Simulation summary

r²SCAN run on hexagonal BiPt3O8 in P63mc, #186, at 600 kelvin (remark: metallic, and in good metals electrons carry most of the heat; the lattice part leaves out scattering by electrons, so may be too high) finished: lattice thermal conductivity (a) = 9.0 W/(m K), lattice thermal conductivity (b) = 9.0 W/(m K), lattice thermal conductivity (c) = 2.5 W/(m K)
r2SCAN with HSE06 band edges run on monoclinic Al7BN8 in Cm, #8, point defect Sb(Al), 4b position, fractional coordinates 0.34, 0.24, 0.17, optimal growth conditions for forming the defect finished: formation energy with Fermi level at valence band top (charge -4) = 24.29 eV
r²SCAN run on cubic GeTe in Fm-3m finished: volume = 26.7 Å³ per atom [measured: volume 26.81 Å³/atom (diffraction)]
r²SCAN run on hexagonal ordered Sr0.5Ca0.5GaSn in P63/mmc, #194 finished: sunlight absorbed by an opaque piece = 48 %, daylight through a 10 nm film = 14 %, width of hyperbolic range = 0.00 eV, mean interband ε2 from 800 to 2500 nm = 6.9
r²SCAN run on rhombohedral RbH3 in R3m, #160 finished: field gradient Vzz (Rb) = -0.75 ×10²¹ V/m², field gradient's asymmetry (Rb) = 0.03, quadrupole coupling size (Rb) = 2.41 MHz, highest NQR line (Rb) = 1.20 MHz
r2SCAN+rVV10 with HSE06 band edges run on rhombohedral CdIn4As4S in R3m, #160, point defect S(As), 3a site at (0, 0, 0.95) (remark: Its formation energy is below zero at every Fermi level, so either the crystal takes up this defect in bulk, or a competing phase that would limit it isn't listed) finished: transition level above valence band (+1/0) = 0.47 eV, transition level below conduction band (+1/0) = 0.00 eV
r2SCAN+rVV10 run on tetragonal In4SbTe3 in I4/mmm, #139 finished: energy of formation = -0.34 eV per atom
r²SCAN run on tetragonal Ca2Cu3AuAl4 in P-4m2, #115 finished: bulk modulus = 80 GPa
r2SCAN with spin–orbit coupling run on hexagonal praseodymium hydroxide, mobile electrons finished: Seebeck coefficient at 900 K (doping 1e+18 per cm³) = -571 μV/K, Seebeck coefficient at 900 K (doping 1e+19 per cm³) = -374 μV/K, Seebeck coefficient at 900 K (doping 1e+20 per cm³) = -187 μV/K, Seebeck coefficient at 900 K (doping 1e+21 per cm³) = -54 μV/K
r²SCAN run on orthorhombic Ti2Rh3Pt3 in Pmmm, #47 finished: electrons per atom (filled shells, Ti 3d) = 2.8, band centre from the Fermi level (filled shells, Ti 3d) = -2.76 eV, electrons per atom (filled shells, Rh 4d) = 8.2, band centre from the Fermi level (filled shells, Rh 4d) = -2.90 eV, electrons per atom (filled shells, Pt 5d) = 8.8, band centre from the Fermi level (filled shells, Pt 5d) = -4.05 eV
r2SCAN+rVV10 run on triclinic C12H11ClN4O in P-1, #2 finished: mean Bader charge (C) = 0.42 e, mean Bader charge (H) = 0.14 e, mean Bader charge (O) = -1.18 e, mean Bader charge (N) = -1.30 e, mean Bader charge (Cl) = -0.18 e
HSE06 run on tetragonal Ba2Au4In3Sb in P-4m2, #115, neutral point defect v(Au) (site 1 of 3), 30-atom cell, μ_i = μ_i(pure element) (remark: doubtful: it includes the strain energy of another functional's geometry) finished: defect formation energy = 0.65 eV
r2SCAN+rVV10 run on Nd(NO3)(SO4)·3H2O in P21/m finished: bulk over shear modulus = 2.03, longitudinal sound speed = 4.66 km/s, transverse sound speed = 2.54 km/s, mean sound speed = 2.83 km/s, Debye temperature = 392 K, minimum lattice thermal conductivity = 1.2 W/(m K)
r²SCAN run on tetragonal Rb2IrBr2F4 in I4/mmm, #139 finished: electron mass (in the ab plane) = 33 m_e
r²SCAN run on RhRuF6 in R-3, at 300 K finished: frequency below which heat is carried in 100 nm grains (50%) = 94 cm-1, frequency below which heat is carried in 100 nm grains (90%) = 189 cm-1
HSE06 run on Mg2CdZnO4 in P4mm, -4.5% biaxial strain in the (001) plane, other dimensions held finished: calculated band gap = 1.96 eV